Simulation summary

Q: What does LDA give for Ir3Rh (Pm-3m)?
A: The mean atomic volume is 14 Å³ per atom.

Task: estimate the r²SCAN result for AlCoO₄Zn (Imma).
Answer: mean atomic volume 9 Å³ per atom

Task: estimate the SevenNet-0 (machine-learned potential) result for MgPb₂SeTe₂ (Immm).
Answer: mean atomic volume 31 Å³ per atom

Task: estimate the r²SCAN+rVV10 result for F₂SSeTl₆ (P1).
Answer: mean atomic volume 27 Å³ per atom

Q: What does r²SCAN give for AgGaS2 (P3m1) (-3% uniaxial strain along [11-20])?
A: The mean atomic volume is 19 Å³ per atom.
When unstrained AgGaS2 (I-42d) is measured, the volume is 21.15 Å³/atom (diffraction).

Q: What does r²SCAN give for Hf3Ir2Au3 (P-62m)?
A: The mean atomic volume is 18 Å³ per atom.

Q: What does r²SCAN+rVV10 give for CoNi₃Sc₆Zn₂ (I4mm) (+0.8% biaxial strain in the (001) plane)?
A: The mean atomic volume is 16 Å³ per atom.

Q: What does r²SCAN+rVV10 give for Ge₃Se₄ (P-3)?
A: The mean atomic volume is 27 Å³ per atom.

Task: estimate the r²SCAN result for BRu₂V (P2₁/m).
Answer: mean atomic volume 11 Å³ per atom

Q: What does r²SCAN+rVV10 give for BrI₂Li₂Na (Cmc2₁)?
A: The mean atomic volume is 33 Å³ per atom.

Task: estimate the r²SCAN result for CGeNTa₂Ti (P6₃mc).
Answer: mean atomic volume 13 Å³ per atom

Task: estimate the r²SCAN result for ClI₂Rb₃ (Cmcm).
Answer: mean atomic volume 46 Å³ per atom